First-principles data

BaP2 (P21/c, No. 14)
functional: hybrid DFT (HSE06)
calculated band gap: 1.1 eV

Li2O3Ti (Imm2, No. 44)
functional: DFT (PBEsol)
lowest optical phonon at the zone centre (negative if imaginary): 160.7 cm⁻¹
mean electronic relative permittivity: 5.057
mean lattice thermal conductivity at 300 K: 10.09 W/(m K)
mean lattice thermal conductivity at 300 K with a single isotope of each element: 10.21 W/(m K)
long-wavelength refractive index (mean over directions): 2.249
measured: Li2O3Ti (C2/c): thermal conductivity 3 W/(m K) (polycrystal, 300 K, laser flash diffusivity and heat capacity)